First-principles data

PBEsol+DMFT predicts that PtRuNi2Si2 (P4mm) has an electronic heat capacity coefficient γ of 9.588 mJ/(mol K²).
PBEsol+DMFT gives Ni7W (P-6m2) (ε_[1-100] = +3%, uniaxial) an electronic heat capacity coefficient γ of 22.192 mJ/(mol K²).
PBEsol+DMFT predicts that TiTa3SSe7 (Pm) has an electronic heat capacity coefficient γ of 26.48 mJ/(mol K²).
PBEsol+DMFT predicts that GaMn4V3 (Pmmm) has an electronic heat capacity coefficient γ of 28.776 mJ/(mol K²).
PBEsol+DMFT predicts that Al3CuNiPdZr3 (P-6) (under biaxial strain of -0.75% in the (11-20) plane) has an electronic heat capacity coefficient γ of 11.943 mJ/(mol K²).
PBEsol+DMFT gives AgNi5 (Pmmm) an electronic heat capacity coefficient γ of 134.04 mJ/(mol K²).
PBEsol+DMFT predicts that Co3GaRu2 (Cmmm) (in the unit cell of Fe2Co3Ga) has an electronic heat capacity coefficient γ of 36.234 mJ/(mol K²).
PBEsol+DMFT predicts that the CaCo2Si2 (100) surface (I4/mmm) (5.8 Å thick film) has an electronic heat capacity coefficient γ of 16.865 mJ/(mol K²).
PBEsol+DMFT gives PtS8SnV2 (P2/m) an electronic heat capacity coefficient γ of 49.10 mJ/(mol K²).
PBEsol+DMFT gives PdTi (P21/m) an electronic heat capacity coefficient γ of 6.102 mJ/(mol K²).
PBEsol+DMFT gives VSnS3Se (P3m1) an electronic heat capacity coefficient γ of 20.820 mJ/(mol K²).
PBEsol+DMFT predicts that BaCaFeO6Sr (I-4m2) has an electronic heat capacity coefficient γ of 60.48 mJ/(mol K²).
PBEsol+DMFT predicts that WIrNi2 (I4/mmm) has an electronic heat capacity coefficient γ of 8.872 mJ/(mol K²).
PBEsol+DMFT predicts that LaNiO3 (C2/c) has an electronic heat capacity coefficient γ of 9.505 mJ/(mol K²). Experiment gives LaNiO3 (R-3c) a Sommerfeld coefficient of 11.7 mJ/(mol K²) (on a single crystal).
PBEsol+DMFT gives NiPt2Zr (I4/mmm) an electronic heat capacity coefficient γ of 6.096 mJ/(mol K²).
PBEsol+DMFT gives Co3Ni4 (I4/mmm) an electronic heat capacity coefficient γ of 135.87 mJ/(mol K²).
PBEsol+DMFT predicts that GaRh (Pm-3m) (in the unit cell of CoGa) has an electronic heat capacity coefficient γ of 1.250 mJ/(mol K²).
PBEsol+DMFT predicts that InNi3 (P63/mmc) has an electronic heat capacity coefficient γ of 25.356 mJ/(mol K²). Measurements on it find a Sommerfeld coefficient of 51.6 mJ/(mol K²) (with the phonons' share taken from Ni₃Sn, at a low temperature, from the heat capacity, on a sintered polycrystal).
PBEsol+DMFT predicts that B2CLaRh2 (I4/mmm) has an electronic heat capacity coefficient γ of 4.680 mJ/(mol K²).
PBEsol+DMFT predicts that AlN4NbW2 (P3m1) has an electronic heat capacity coefficient γ of 8.688 mJ/(mol K²).
PBEsol+DMFT predicts that the AgRh2Y3 (110) surface (P4/mmm) (9.6 Å thick film) has an electronic heat capacity coefficient γ of 8.310 mJ/(mol K²).
PBEsol+DMFT predicts that ordered Mg0.5Cd0.5CoNiIn (P-4m2) (under 6 GPa) has an electronic heat capacity coefficient γ of 11.596 mJ/(mol K²).
PBEsol+DMFT predicts that HfTiW4N2 (P4mm) (1 + 1 superlattice) has an electronic heat capacity coefficient γ of 10.912 mJ/(mol K²).
PBEsol+DMFT gives the MgNi2Ta (110) surface (P4/mmm) (4.3 Å thick film) an electronic heat capacity coefficient γ of 7.412 mJ/(mol K²).
PBEsol+DMFT gives B6MnV (Cm) an electronic heat capacity coefficient γ of 15.328 mJ/(mol K²).
PBEsol+DMFT gives NiOZr3 (Cmcm) (ε_[100] = -1%, uniaxial) an electronic heat capacity coefficient γ of 8.375 mJ/(mol K²).
PBEsol+DMFT predicts that Hf3Si4V (Pmmm) has an electronic heat capacity coefficient γ of 14.552 mJ/(mol K²).
PBEsol+DMFT gives pyrite palladium diselenide (PdSe2) an electronic heat capacity coefficient γ of 5.040 mJ/(mol K²).
PBEsol+DMFT gives the AlTi2Zn (110) surface (P4/mmm) (3.9 Å thick film) an electronic heat capacity coefficient γ of 50.60 mJ/(mol K²).
PBEsol+DMFT gives a (100) film of VRhAs (about 12 Å thick) an electronic heat capacity coefficient γ of 9.231 mJ/(mol K²).
PBEsol+DMFT predicts that RuCo4NiGa2 (R-3m) has an electronic heat capacity coefficient γ of 120.56 mJ/(mol K²).
PBEsol+DMFT predicts that Au2FeGa4Re (Pmm2) (superlattice period 1 + 1) has an electronic heat capacity coefficient γ of 24.176 mJ/(mol K²).